Calculated properties

Ti-ended Mn5Si3-structured Ti5Si3(0001) covered by Cd(0001) / r2SCAN+rVV10 / interfacial work of separation: 2.45 J/m² / Wad (capped at 2γ_metal): 0.92 J/m² / equilibrium contact angle: 0 degrees / interfacial spacing d: 1.81 Å
C35H30BrFN4O4 (space group P1) / r2SCAN+rVV10 / volume per atom: 10.1 Å^3/atom
Ca4AsTe2Cl (space group P2/m) / r2SCAN+rVV10 / occupation n_5p per Te atom: 5.4 / barycentre of the filled part of the Te 5p band referenced to the valence band edge Ev: -2.28 eV / occupation n_3p per Cl atom: 5.8 / barycentre of the filled part of the Cl 3p band referenced to the valence band edge Ev: -5.63 eV
Cu2HfS3 (space group P2_1/m) / r²SCAN / shear modulus: 27.1 GPa / tensile modulus: 70.4 GPa / Poisson ratio (ν): 0.30 / ρ_calc: 5.84 g/cm³ / bulk modulus (K): 58.0 GPa / universal anisotropy index (5G_V/GR + KV/KR − 6): 1.1
paratellurite-structured TeO2(101) covered by Cr(110) / r2SCAN+rVV10 with HSE06 band edges (remark: the interface didn't stay intact) / Schottky barrier Φn: 2.01 eV
FrLaHgSe3 (space group Cmcm) / r2SCAN+rVV10 / main component Vzz of the EFG tensor at Fr: 9.31 ×10²¹ V/m² / EFG asymmetry (Fr): 0.05 / main component Vzz of the EFG tensor at La: 3.95 ×10²¹ V/m² / EFG asymmetry (La): 0.63 / magnitude of CQ(La): 19.7 MHz / highest NQR transition frequency for La: 4.04 MHz
Ni3GeSe2 (space group P6_3/mmc) / rev-vdW-DF2 / ΔEf: -0.23 eV/atom
Ba2CuScO4 (space group P4/mmm) / r²SCAN / shear modulus: 38.8 GPa / tensile modulus: 103 GPa / Poisson ratio (ν): 0.32 / ρ_calc: 5.47 g/cm³ / bulk modulus (K): 97.2 GPa / universal anisotropy index (5G_V/GR + KV/KR − 6): 2.6
La2O2(SO4) (space group C2/c), at 600 K / r²SCAN / third-order anharmonic force in classically sampled thermal configurations as a percent of the harmonic force: 19 / 100 × τ_4ph⁻¹/τ_total⁻¹ for heat-carrying modes: 19 / percentage contribution of tunneling to thermal conductivity: 24
ordered Ga0.125Al0.875N (space group Cm), Mg_Al defect, site 2a at 0.09 0 0.67 / HSE (remark: further charges may be stable) / zero-phonon energy for electron capture at a centre of charge 0: 4.55 eV / reorganization energy for electron capture by the q = 0 defect: 0.68 eV / ⟨ħω⟩ (e⁻ capture, initial q = 0): 72 meV / Huang–Rhys factor S (lower bound, electron capture, q = 0): 9.4 / classical electron capture barrier for charge state 0: 5.50 eV / emission maximum assuming radiative electron capture by a center of charge 0: 3.87 eV
AgMg2InTe4 (space group I-42m) / HSE / calculated bandgap: 2.05 eV
Sc2CS (space group R3m), +2% biaxial strain in the (0001) plane / SevenNet-0 (machine-learned potential) / volume per atom: 15.7 Å^3/atom
Y2ZnAl2 (space group P4/mbm) / r²SCAN / bare intraband plasma frequency ħω_p: 2.72 eV / smallest principal Drude plasma energy ħω_p: 2.54 eV / lowest-energy plasmon: 13.24 eV / plasmonic figure of merit −ε′/ε″ at 633 nm: 0.02 / solar absorptivity of the opaque material: 43 % / luminous transmittance of a 10 nm thick film: 23 %
InP, (C_P + Be_In) complex / r²SCAN (remark: Be_In–C_P(+3) has rearranged away from the named sites) / metastable (3+/2+) level relative to the valence band maximum: 0.03 eV
spinel ZnGa2O4 / a hybrid's calculation of manganese's light (HSE06 ΔSCF on r2SCAN+U's structure, scaled to measurement) / Mn²⁺ photoluminescence (PL) energy: 2.416 eV
1H-CaAlSi / r²SCAN / one-dimensional r.m.s. amplitude of vibration of calcium atoms at 0 K: 0.054 Å / one-dimensional r.m.s. amplitude of vibration of aluminum atoms at 0 K: 0.062 Å / one-dimensional r.m.s. amplitude of vibration of silicon atoms at 0 K: 0.056 Å
CoMn2Se4 (space group C2/m) / r²SCAN / 44 component of the elastic stiffness tensor in Voigt notation: 32.3 GPa / 55 component of the elastic stiffness tensor in Voigt notation: 32.5 GPa / 66 component of the elastic stiffness tensor in Voigt notation: 24.4 GPa / 15 component of the elastic stiffness tensor in Voigt notation: -6.9 GPa / 25 component of the elastic stiffness tensor in Voigt notation: 4.5 GPa / 35 component of the elastic stiffness tensor in Voigt notation: 1.4 GPa
MgAgAu4 (space group C2/m) / r²SCAN / 11 component of the elastic stiffness tensor in Voigt notation: 174 GPa / 12 component of the elastic stiffness tensor in Voigt notation: 112 GPa / 13 component of the elastic stiffness tensor in Voigt notation: 93.3 GPa / 22 component of the elastic stiffness tensor in Voigt notation: 168 GPa / 23 component of the elastic stiffness tensor in Voigt notation: 103 GPa / 33 component of the elastic stiffness tensor in Voigt notation: 171 GPa
ErMo2SbO9 (space group C2/c) / r²SCAN / 11 component of the elastic stiffness tensor in Voigt notation: 139 GPa / 12 component of the elastic stiffness tensor in Voigt notation: 44.5 GPa / 13 component of the elastic stiffness tensor in Voigt notation: 31.6 GPa / 22 component of the elastic stiffness tensor in Voigt notation: 83.7 GPa / 23 component of the elastic stiffness tensor in Voigt notation: 36.8 GPa / 33 component of the elastic stiffness tensor in Voigt notation: 75.5 GPa
LuY3O6 (space group C2), Va_Y defect, site 4c at 0.0 0.28 0.25 / HSE / (2+/+) level relative to the valence band maximum: 0.54 eV / (2+/+) level's depth below the conduction band minimum: 5.05 eV / (+/0) level relative to the valence band maximum: 1.27 eV / (+/0) level's depth below the conduction band minimum: 4.32 eV / (2-/3-) level relative to the valence band maximum: 1.64 eV / (2-/3-) level's depth below the conduction band minimum: 3.95 eV
AgAu2Zn (space group Immm) / r²SCAN / main component Vzz of the EFG tensor at Ag: 6.18 ×10²¹ V/m² / EFG asymmetry (Ag): 0.60 / main component Vzz of the EFG tensor at Zn: 3.94 ×10²¹ V/m² / EFG asymmetry (Zn): 0.24 / magnitude of CQ(Zn): 11.6 MHz / highest NQR transition frequency for Zn: 3.45 MHz
4H-SiC, (Ge_Si + Ge_Si) complex / HSE / pair binding energy for Fermi energy at the valence band edge (positive means attraction): -0.03 eV / pair binding energy for Fermi energy at mid-gap (positive means attraction): -0.03 eV / pair binding energy for Fermi energy at the conduction band edge (positive means attraction): -0.03 eV / pair binding energy for neutral defects (positive means attraction): -0.03 eV
Ca2SnIrO6 (space group P2_1/c), 193Ir Mössbauer spectrum / r²SCAN / δIS (Ir, rel. to Ir metal): -1.30 mm/s
BeH2 (space group P42/mnm) / DD-RSH-CAM / calculated bandgap: 4.95 eV